First-principles data

Within DFT-r2SCAN, the (100) surface of Tm2Mn3Si5 (P4/mnc) (ending in 3 Si over Tm) is found to have a work function Φ of 4.12 eV.
The (211) surface of HoPd2Ge (Pnma) was studied in DFT-r2SCAN, where its work function Φ equals 4.12 eV.
Within DFT-r2SCAN, AcNiC2 (100) (Amm2) (no spin) is found to have a work function Φ of 2.65 eV.
Within DFT-PBEsol, ScMn4P2 (001) (P42/mnm) (9.1 Å film) (remark: doubtful) is found to have a work function Φ of 4.44 eV.
The (100) surface of SrPd2InSn (P4/nmm) (9.3 Å film) was studied in DFT-HSE06, where its work function Φ equals 3.76 eV.
Within DFT-r2SCAN, Zr3Cu4Si2 (11-21) (P-62m) (outermost layer 2 Cu, subsurface Zr) is found to have a work function Φ of 4.10 eV.
The (111) surface of B2 ScPt (Pm-3m) was studied in DFT-r2SCAN, where its work function Φ equals 3.54 eV.
Within DFT-HSE06, Li3OsO4 (010) (C2/m) (7.2 Å film) (remark: not the ground state) is found to have a work function Φ of 5.51 eV.
Within DFT-PBEsol, Ca2Rh (101) (I4/mcm) (11.5 Å film) is found to have a work function Φ of 2.97 eV.
Within DFT-r2SCAN, TiV3O9 (110) (C2/c) (outermost layer O, subsurface O, O and V) is found to have a work function Φ of 6.26 eV.
A (10-10) film of Fe3Ga (about 13 Å thick) was studied in HSEsol (remark: doubtful), where its work function Φ equals 4.58 eV.
Within DFT-r2SCAN, the (011) surface of Ti5C4N (Immm) (ending in N over Ti) is found to have a work function Φ of 5.04 eV.
The (110) surface of MnFeCo2 (Fm-3m) was studied in DFT-r2SCAN, where its work function Φ equals 4.71 eV.
Within DFT-r2SCAN, SrGdRh4 (100) (F-43m) is found to have a work function Φ of 3.31 eV.
Ti2Sb3S4 (001) (P21/m) was studied in r²SCAN+D4, where its work function Φ equals 5.76 eV.
Ho2CoIn8 (101) (P4/mmm) (outermost layer In, subsurface In and Ho) was studied in DFT-r2SCAN, where its work function Φ equals 4.08 eV.
The (110) surface of Y5Pd4Ga (P4/mmm) (4.9 Å film) was studied in DFT-r2SCAN, where its work function Φ equals 3.04 eV.
Within DFT-r2SCAN, eta-carbide-type Ti4Ir2O (111) (outermost layer TiO3, subsurface 3 Ti) is found to have a work function Φ of 3.15 eV.
LaRu2Ge2 (100) (I4/mmm) (4.3 Å film) was studied in DFT-HSE06, where its work function Φ equals 4.16 eV.
The (0001) surface of BiTe (P-3m1) was studied in rev-vdW-DF2, where its work function Φ equals 4.76 eV.
ZrW4Mo5 (110) (P4/mmm) (6.7 Å film) was studied in vdW-DF3-opt2, where its work function Φ equals 4.89 eV.
In experiments on Cr2B (phase not stated), the work function is 2.58 eV (298 K). Within DFT-r2SCAN, the (103) surface of Cr2B (I4/mcm) (no spin) is found to have a work function Φ of 4.52 eV.
Within DFT-r2SCAN, ordered CoGa0.25Al0.75 (010) (Pmmm) (outermost layer Co2Al2, subsurface Co2GaAl) is found to have a work function Φ of 4.97 eV.
The (310) surface of Y8C3O2 (C2/m) was studied in DFT (LDA), where its work function Φ equals 2.86 eV.
Measurements on InSe (R3m) find a work function of 4.5 eV ((001) face, XPS secondary-electron cutoff). Within RPBE, the (331) surface of rock-salt InSe (Fm-3m) is found to have a work function Φ of 4.03 eV.
ordered In0.25Ga0.75As0.25Sb0.75 (010) (Cm) (5.5 Å film) was studied in DFT-r2SCAN (remark: doubtful), where its work function Φ equals 4.51 eV.
Within DFT-r2SCAN, Al12Si (110) (Im-3) (outermost layer half a plane of Si, subsurface Al) is found to have a work function Φ of 4.21 eV.
BaNi2Ge2 (101) (I4/mmm) (outermost layer half a plane of Ba, subsurface Ni) was studied in DFT-r2SCAN, where its work function Φ equals 2.53 eV.
CaLa2Ga6 (10-11) (P6/mmm) was studied in DFT-r2SCAN, where its work function Φ equals 3.41 eV.
A (100) film of IrPTe (about 10 Å thick (on the ordered crystal's own axes)) was studied in optB86b-vdW, where its work function Φ equals 5.01 eV.
Within DFT-r2SCAN, Zr2Cr3Mn (001) (C2/m) (outermost layer Zr, subsurface Mn) is found to have a work function Φ of 3.80 eV.
Within r²SCAN+rVV10+SOC, ordered TiW0.5Mo0.5C2 (11-20) (R3m) (4.6 Å film) is found to have a work function Φ of 4.38 eV.